First-principles data

Co3 Fe1 [P-1, triclinic]
functional: DFT-r2SCAN
volume: 11 Å³ per atom

Fe2 O5 Ti1 [P1, triclinic]
functional: r2SCAN+U
mean Bader charge (Fe): 1.93 e
mean Bader charge (Ti): 2.38 e
mean Bader charge (O): -1.25 e

Ag3 Mg1 [Pmmm, orthorhombic]
functional: DFT-PBEsol
Poisson's ratio (Hill average): 0.356
longitudinal speed of sound in a polycrystal: 3.968 km/s
transverse speed of sound in a polycrystal: 1.876 km/s
elastic Debye temperature: 244.0 K

As2 Ba1 Mn2 [I4/mmm, tetragonal]
functional: DFT-r2SCAN
lattice constant a: 4.162 Å
lattice constant c: 13.491 Å
expt.: a = 4.169, c = 13.473 Å (tetragonal ThCr2Si2-type, single crystal, 293 K, single-crystal x-ray diffraction)

YBi(BO3)2 [Pmn21]
functional: DFT-r2SCAN
formation energy: -2.6 eV per atom

Ba12 Ga1 S20 Si3 [Pm, monoclinic]
functional: r2SCAN+rVV10
energy above hull: 15 meV/atom
cohesive energy: 4.95 eV/atom
density: 4.18 g/cm³

Cr2 O8 Sr3 [C2, monoclinic]
functional: r2SCAN+U
mean spins with what they induce (Cr): 1 μB

Ni1 S3 Sr1 Zr1 [Cmcm, orthorhombic]
functional: DFT-r2SCAN
mean Bader charge (Sr): 1.52 e
mean Bader charge (Ni): 0.23 e
mean Bader charge (Zr): 2.05 e
mean Bader charge (S): -1.26 e

BaSbO2Cl [Cmcm], O on Cl's site, in the growth that favours it most
functional: r2SCAN with HSE06 band edges
remark: further charges may be stable
formation energy with Fermi level at valence band top (charge -1): 3.07 eV

CsCl-type CsAu [Pm-3m, cubic]
functional: DFT (LDA)
volume: 33 Å³ per atom
expt.: volume 38.60 Å³/atom (293 K, diffraction)

Cr2WCo5 [Cmmm]
functional: AM05
volume: 11 Å³ per atom

tetragonal YOF, point defect Mg(Y), in the growth limit that most favours this defect
functional: r2SCAN with HSE06 band edges
remark: further charges may be stable
formation energy with Fermi level at valence band top (charge 0): 2.17 eV
formation energy with Fermi level at valence band top (charge -1): 3.57 eV

Ga3 Mg1 [Pm-3m, cubic], point defect Si(Ga), on 1 of 24 sublattice sites
functional: DFT-PBEsol
mean distance from the doped site to its 12 nearest neighbours: 2.901 Å
change in volume per atom: -0.092 %

Br1 Cl3 Cs2 Pb1 [I4mm, tetragonal]
functional: r2SCAN+rVV10
formation energy: -1.9 eV per atom

Ga3 Sn1 [Pm-3m, cubic]
functional: HISS
volume: 21 Å³ per atom

Zr2RuIn [P4/mmm]
functional: PET-OMat-S (machine-learned potential)
remark: without LO-TO splitting
highest zone-center phonon frequency: 205 cm⁻¹